First-principles data

CsEuVS₄ in P2₁/m by r2SCAN+rVV10 -> hull distance 0.0 meV atom⁻¹, cohesive energy (E_coh) 4.55 eV per atom, mass per unit volume 3.97 g/cm³
LaGaTe₂ in R-3m by r²SCAN -> theoretical minimum direct band gap 1.70 eV
V₃Cu₄ in Fmmm by GGA-PBEsol -> formation energy 0.02 eV per atom
Y₄Ir₃Cu in P4/mmm by r²SCAN -> L* value 72, a* coordinate in CIELAB color space 9, CIELAB yellow-blue coordinate b* 7, chroma C* 11
CsNaMgTe2 in C2/m by r2SCAN+rVV10 -> effective electron mass in the b direction 0.22 mₑ, electron effective mass at 12° from the a axis 0.31 mₑ, electron effective mass m_e* at 12° from the (001) normal 0.32 mₑ
Sn₂Cl₃Br in Cmcm by HSE06+BSE -> E_b^exc of the direct-exciton ground state 0.525 eV, E_X (lowest bright state) 3.108 eV, refractive index n at 589 nm with electron-hole interaction 2.486
K₄Na₂SbAs in P-6m2 by r2SCAN+rVV10 (remark: without LO-TO splitting) -> ω_max(Γ) 176 cm-1
Cu₂CdGeSeS₃ in Cm, nitrogen on the selenium site, in the growth that favours it most by r2SCAN with HSE06 band edges -> defect formation energy with E_F halfway between the VBM and CBM 2.68 eV
ZrWSe₄ in Cm by r2SCAN+D3(BJ) -> formation energy -0.91 eV per atom
Sc₂CoIr in Fm-3m by r²SCAN -> mass per unit volume 8.76 g/cm³, E_compound − E_competing phases -27 meV atom⁻¹, cohesive energy (E_coh) 5.72 eV per atom, density of states at the Fermi level 0.27 per eV per atom
GeSb₂Te₄ in R3m, at 300 K by r2SCAN+rVV10 -> median velocity of phonons carrying heat along the best-conducting direction 1.0 km/s, median relaxation time τ of the heat carriers in the direction of maximum thermal conductivity 10 ps
ZnIn₂SnP₄ in I-4 by r²SCAN -> modulus of rigidity 39 GPa, Young's modulus of elasticity 98 GPa
AgTeF₆ in Fm-3m, (1 1 0) face, 9.1 Å film by TM -> DOS within ~0.2 eV of E_F 0.192 states/eV per atom
NiRh9Ir2 in P4/mmm by r²SCAN (remark: metallic, and in good metals electrons carry most of the heat) -> bulk-to-shear modulus ratio 1.78, speed of longitudinal sound waves 6.00 km/s, shear sound velocity 3.40 km/s, average sound speed v_avg 3.78 km/s, Debye temperature (Θ_D) 472 K, theoretical minimum κ_L 1.3 W/m·K
Ca₂MgV₂O₈·2H₂O in P-1 by r²SCAN -> m*_DOS (electrons) 5.5 mₑ, 300 K effective density of conduction-band states N_C 3.3e+20 cm^-3, CB1–CB2 separation 0.08 eV, hole effective mass m_p* 3.6 mₑ, valence band DOS mass 3.6 mₑ, effective density of states at the valence band edge at room temperature 1.7e+20 cm^-3
MgIn2Se4 in R-3m by HSE06+SOC -> intrinsic conductivity normalised by the relaxation time τ at 900 K 0.0050 ×10¹⁸ per Ω m s
AgAl₃As₂Se₂ in P-4m2, vanadium on the aluminum site, site 2f at 0.5 0.5 0.26 by r2SCAN with HSE06 band edges (remark: further charges may be stable) -> zero-phonon energy for hole capture at a centre of charge -1 1.40 eV, lattice relaxation energy for hole capture by the -1 charge state 0.25 eV, average vibrational quantum for hole capture by a center of charge -1 28 meV, lower bound to the Huang-Rhys S factor for hole capture at a centre in charge state -1 9.3, classical barrier ΔE_b for non-radiative hole capture in the -1 charge state 1.28 eV, PL band maximum ħω_max for radiative capture of a VBM hole in charge state -1 1.14 eV
CuAg₆Au₅ in Immm by r²SCAN -> maximum ρλ over the transport axes 10.8 ×10⁻¹⁶ Ω m²
VRu₂Os₃ in P-62m, (11-21) face by r²SCAN -> γ_surf 3.20 J/m2
SnSiF in P2/c by r2SCAN+rVV10 -> V/N 20.6 Å^3/atom
rock-salt CaO in Fm-3m by HSE06 -> directionally averaged hole effective mass (harmonic mean) 0.839 mₑ
AgNpBr₅ in C2/c by r2SCAN+rVV10 -> m*_DOS (electrons) 13 mₑ, 300 K effective density of conduction-band states N_C 1.2e+21 cm^-3, energy separation to the next conduction band of the same spin 0.01 eV, hole effective mass m_p* 5.4 mₑ, valence band DOS mass 5.5 mₑ, effective density of states at the valence band edge at room temperature 3.2e+20 cm^-3
V36Au12C25 in Cm by r²SCAN -> mass per unit volume 8.97 g/cm³, E_compound − E_competing phases 26 meV atom⁻¹, cohesive energy (E_coh) 5.99 eV per atom, density of states at the Fermi level 0.52 per eV per atom
Ag2CdO4 in I41/amd, at 300 K by r²SCAN -> 50% quantile of the κ_L-weighted phonon frequency distribution 80 cm-1, 90% quantile of the κ_L-weighted phonon frequency distribution 205 cm-1
MoTe₂ in P-6m2, nanosheet, 1 layer by LDA -> theoretical smallest direct gap 1.089 eV [expt.: MoTe2 (P63/mmc): smallest direct gap 1.06 eV (roughly, as the A exciton's energy, at an unstated temperature, by spectroscopic ellipsometry, on exfoliated multilayer flakes)]
C₁₄H₁₀O₂N₂Cl₂ in P-1 by r2SCAN+rVV10 -> d_NN(H–N) 1.02 Å, d_NN(C–H) 1.08 Å, d_NN(C–O) 1.24 Å, nearest-neighbour spacing d(C–C) 1.39 Å, d_NN(C–Cl) 1.74 Å
TiPdZn in I4mm by r²SCAN -> second-order elastic constant C11 164 GPa, second-order elastic constant C12 157 GPa, second-order elastic constant C13 117 GPa, second-order elastic constant C33 224 GPa, second-order elastic constant C44 75.4 GPa, second-order elastic constant C66 120 GPa
B33 ZrNi in Cmcm, interstitial He by r²SCAN -> binding energy (BE) of one additional He atom -2.43 eV, partial atomic volume of a single added He atom 5.1 Å³, change in total magnetization of the cell upon insertion of one He atom 0.00 Bohr magnetons
MnSn₂ in I4/mcm, at 300 K by r²SCAN -> 50% quantile of the κ_L-weighted phonon frequency distribution 42 cm-1, 90% quantile of the κ_L-weighted phonon frequency distribution 105 cm-1
CaZn2GaAl, (100) film, about 10 Å thick ({100} on the underlying tetragonal axes), with Sn for the outermost Al by GGA-PBEsol -> DOS within ~0.2 eV of E_F 0.407 states/eV per atom
LaCuIn in P-62m, (11-21) face, terminated by a half layer of CuIn over La by r²SCAN -> work function 3.44 eV
Au₄MnSe₄ in I-42m by GGA-PBEsol -> V/N 22.9 Å^3/atom